{"formula": "tetragonal Fr2HgF4", "sg": "No. 139", "xc": "r2SCAN shifted to the HSE06 gap", "threshold energy for direct absorption of 1 per micrometer [eV]": 5.12, "theoretical onset–gap separation (E_onset − E_gap) [eV]": 1.43, "threshold energy for direct absorption of 10 per micrometer [eV]": 5.33, "α_direct at λ = 589 nm [per μm]": 0.00, "theoretical maximum power conversion efficiency of a 0.5 μm thick solar cell from direct absorption [%]": 0.0}
{"formula": "YScN2", "sg": "C2/m", "xc": "GGA-PBEsol", "atomic volume [Å^3/atom]": 12.8}
{"formula": "monoclinic Ag2ZnSiS4", "sg": "No. 7", "case": "Al-on-Zn substitution, in the growth that favours it most", "xc": "r2SCAN with HSE06 band edges", "E_form at the VBM (q = +1) [eV]": -0.88, "E_form at the VBM (q = -1) [eV]": 4.60}
{"formula": "tetragonal YSc5Zn4", "sg": "No. 123", "xc": "r²SCAN", "density of electronic states at ε_F [per eV per atom]": 0.90}
{"formula": "Mg5Al2", "sg": "Ibam", "xc": "r²SCAN", "3p-projected electron count per Al site in the occupied bands": 3.7, "occupied Al 3p band centre relative to E_F [eV]": -2.32}
{"formula": "tetragonal copper aluminum ditelluride (110) on a cubic zinc telluride (110) substrate", "xc": "r2SCAN+rVV10", "work of separation W_sep [J m-2]": 0.934, "smallest cross-interface atomic separation [Å]": 2.55, "interface dipole (ID) [eV]": 0.149}
{"formula": "trigonal ordered In0.25Al0.75Sb0.625As0.375", "sg": "No. 156", "xc": "LDA", "remark": "doubtful: it includes the strain energy of another functional's geometry", "formation energy from the elements [eV per atom]": -0.19}
{"formula": "orthorhombic CaPt5P2", "sg": "No. 71", "xc": "r²SCAN", "ε′(633 nm)": 2.0, "Im(ε) at 633 nm": 17}
{"formula": "Ag2CuAsSe4", "sg": "I-4", "xc": "GGA-PBEsol", "atomic volume [Å^3/atom]": 23.6}
{"formula": "orthorhombic V5Ga", "sg": "No. 65", "xc": "r²SCAN", "formation energy from the elements [eV per atom]": -0.12}
{"formula": "TiFeIrZn", "sg": "F-43m", "xc": "MACE-MPA-0 (machine-learned potential)", "Voigt–Reuss–Hill shear modulus [GPa]": 68.82, "VRH Young's modulus [GPa]": 183.6, "elastic stiffness c11 [GPa]": 232.2, "elastic stiffness c12 [GPa]": 160.1, "elastic stiffness c44 [GPa]": 105.9, "VRH Poisson's ratio": 0.334}
{"formula": "trigonal Pt3Ag2Cu", "sg": "No. 164", "case": "+1% uniaxial strain along [11-20]", "xc": "EAM (force field)", "lowest zone-center optical phonon frequency (negative if imaginary) [cm-1]": 34.16}
{"formula": "cubic PdH", "sg": "No. 225", "experiment": "volume 8.52 Å³/atom (diffraction)", "xc": "HSE", "atomic volume [Å^3/atom]": 8.6}
{"formula": "hexagonal HfVN2", "sg": "No. 174", "xc": "GGA-PBEsol", "lowest zone-center optical phonon frequency (negative if imaginary) [cm-1]": 135.4, "phonon-induced electrical resistivity parallel to the basal plane at 300 K [μΩ-cm]": 40.81, "c-axis resistivity due to electron-phonon scattering at 300 K [μΩ-cm]": 70.14, "λ_ep": 0.399, "conduction-electron mean free path at 300 K [nm]": 2.929}
{"formula": "monoclinic AgAsO3", "sg": "No. 12", "xc": "r2SCAN+SOC", "remark": "The undoped crystal's own electrons and holes change the coefficient by 10 μV/K or more up to 10¹⁹ per cm³ at 900 K, and the second set's often at heavier doping and lower temperature too. Those values, of which some even have their sign reversed, hang on the gap, and on giving electrons and holes the same relaxation time. r2SCAN usually makes a gap too narrow. HSE06 gives these bands a gap of 1.97 eV", "relaxation-time-normalized electrical conductivity of the undoped crystal at 600 K [×10¹⁸ per Ω m s]": 0.0023, "relaxation-time-normalized electrical conductivity of the undoped crystal at 900 K [×10¹⁸ per Ω m s]": 0.061}
{"formula": "T-YTaO4", "sg": "No. 88", "case": "Zr-on-Y substitution", "xc": "HSE", "(+/0) CTL above the VBM [eV]": 5.21, "(+/0) CTL below the CBM [eV]": 0.85}
{"formula": "tetragonal Li2TlAlSe4", "sg": "No. 82", "case": "-2% biaxial strain in the (001) plane", "xc": "PBEsol+D3(BJ)", "strain energy per atom [meV/atom]": 2.023, "average in-plane normal stress (+ tensile, − compressive) [GPa]": -0.697}
{"formula": "cubic ScPd3(100) on a tetragonal copper cadmium tin sulfide (001) substrate", "xc": "r2SCAN+rVV10", "smallest cross-interface atomic separation [Å]": 2.45, "interface dipole (ID) [eV]": -0.66}
{"formula": "trigonal Rb3P2Cl9", "sg": "No. 164", "xc": "r2SCAN+rVV10", "V_zz at the P nucleus [×10²¹ V/m²]": -2.94, "phosphorus electric field gradient (EFG) asymmetry parameter": 0.00}
{"formula": "monoclinic SrCaGaGeN", "sg": "No. 11", "case": "conduction electrons", "xc": "r2SCAN+SOC", "remark": "The undoped crystal's own electrons and holes change the coefficient by 10 μV/K or more up to 10¹⁸ per cm³ at 300 K, up to 10²⁰ at 600 K and up to 10²⁰ at 900 K, and the second set's often at heavier doping and lower temperature too. Those values, of which some even have their sign reversed, hang on the gap, and on giving electrons and holes the same relaxation time. r2SCAN usually makes a gap too narrow. HSE06 gives these bands a gap of 0.49 eV", "Seebeck coefficient S at T = 600 K and doping concentration 1e+18 cm⁻³ [μV K⁻¹]": 108, "Seebeck coefficient S at T = 600 K and doping concentration 1e+19 cm⁻³ [μV K⁻¹]": -6, "Seebeck coefficient S at T = 600 K and doping concentration 1e+20 cm⁻³ [μV K⁻¹]": -226, "Seebeck coefficient S at T = 600 K and doping concentration 1e+21 cm⁻³ [μV K⁻¹]": -82}
{"formula": "tetragonal La2Ir4ZnP3", "sg": "No. 115", "xc": "r²SCAN", "La 5d partial density of states at the Fermi level per eV per La atom": 0.57, "La 4f partial density of states at the Fermi level per eV per La atom": 0.095, "Ir 5d partial density of states at the Fermi level per eV per Ir atom": 0.34, "Zn 3d partial density of states at the Fermi level per eV per Zn atom": 0.017, "P 3p partial density of states at the Fermi level per eV per P atom": 0.22}
{"formula": "orthorhombic TaCoGe", "sg": "No. 62", "xc": "r2SCAN+SOC", "remark": "The undoped crystal's own electrons and holes change the coefficient by 10 μV/K or more up to 10²¹ per cm³ at 300 K, up to 10²¹ at 600 K and up to 10²¹ at 900 K, and the second set's often at heavier doping and lower temperature too. Those values, of which some even have their sign reversed, hang on the overlap, and on giving electrons and holes the same relaxation time. HSE06 gives these bands no gap", "undoped thermopower at 300 K with ∇T along a [μV K⁻¹]": 37, "undoped thermopower at 600 K with ∇T along a [μV K⁻¹]": 18, "undoped thermopower at 900 K with ∇T along a [μV K⁻¹]": -2, "intrinsic b-axis thermopower at 300 K [μV K⁻¹]": -5, "intrinsic b-axis thermopower at 600 K [μV K⁻¹]": -19, "intrinsic b-axis thermopower at 900 K [μV K⁻¹]": -18}
{"formula": "cubic BaAg4F12", "sg": "No. 229", "xc": "r²SCAN", "Ag 4d partial density of states at the Fermi level per eV per Ag atom": 0.75, "Ba 5d partial density of states at the Fermi level per eV per Ba atom": 0.006, "F 2p partial density of states at the Fermi level per eV per F atom": 0.20}
{"formula": "tetragonal MoPd8", "sg": "No. 139", "case": "(110) surface, 5.8 Å film", "xc": "r²SCAN", "work function φ [eV]": 4.82}